Calculated properties

Q: What does r²SCAN give for tetragonal Ga8RuU2 (P4/mmm, #123)?
A: The mass per unit volume is 9.23 g/cm3, the decomposition energy (negative if stable) is -5 meV per atom, the cohesion energy is 4.06 eV/atom and the N(E_F) is 0.35 per eV per atom.

Q: What does r2SCAN+rVV10 fit to orders give for trigonal CrSeCl (P3m1, #156) (transition: Curie)?
A: The Curie–Weiss temperature Θ_CW from exchange parameters fitted to magnetic orderings is 442 K, the magnon bandwidth from energy mapping is 110 meV and the spin-wave stiffness D from energy mapping is 71 meV Å².

Q: What does HSE give for tetragonal ordered SrHf0.5Zr0.5O3 (I4/m, #87)?
A: The computed lowest direct bandgap is 5.51 eV.

Task: estimate the GGA-PBE result for tetragonal ordered Sc0.5In0.5N (P-4m2, #115) (+0.5% biaxial strain in the (001) plane).
Answer: electron effective mass m* 0.26 m0

Task: estimate the r²SCAN result for orthorhombic FeMnCsN2 (Cmme, #67).
Answer: volume per atom 16.3 Å3/atom

Task: estimate the PBE+D3(BJ) result for c-boron phosphide.
Answer: volume per atom 11.4 Å3/atom
In experiments on it, the volume is 11.68 Å³/atom (diffraction).

Task: estimate the GGA-PBE result for Co3Be2P (P-3m1).
Answer: volume per atom 9.1 Å3/atom

Q: What does Stillinger-Weber (force field) give for tetragonal ordered Cd0.5Zn0.5S (P-4m2, #115) (+2.25% biaxial strain in the (001) plane)?
A: The E(ε) − E(0) is 8.556 meV per atom and the mean in-plane stress σ_∥ (positive = tensile) is 2.689 GPa.

Q: What does GGA-PBE give for cubic silver bismuth sulfide (Fd-3m, #227)?
A: The net spin moment is 0.00 μB per atom.

Q: What does r²SCAN give for SnBr2 (Pnnm)?
A: The mass per unit volume is 4.33 g/cm3, the decomposition energy (negative if stable) is 39 meV per atom and the cohesion energy is 2.77 eV/atom.
In the lab, SnBr2 (Pnma) shows a density of 4.92 g/cm³ and a cohesive energy of 2.71 eV per atom (heats of formation).

Task: estimate the HSE result for orthorhombic SrBaOI2 (Ima2, #46).
Answer: computed lowest direct bandgap 4.29 eV

Q: What does r²SCAN give for SrCu2GeAs (I4mm)?
A: The net spin moment is 0.00 μB per atom.

Q: What does r²SCAN give for AgInTe2 (P-3m1)?
A: The net spin moment is 0.00 μB per atom.

Task: estimate the HSE06@PBE result for a nanosheet of molybdenum ditelluride.
Answer: electron affinity 3.32 eV

Task: estimate the r2SCAN+rVV10 result for triclinic CoSb2O3Br2 (P-1, #2).
Answer: heat of formation -1.18 eV/atom

Q: What does r2SCAN+rVV10 give for triclinic PdSiBr8 (P-1, #2)?
A: The net spin moment is 0.00 μB per atom.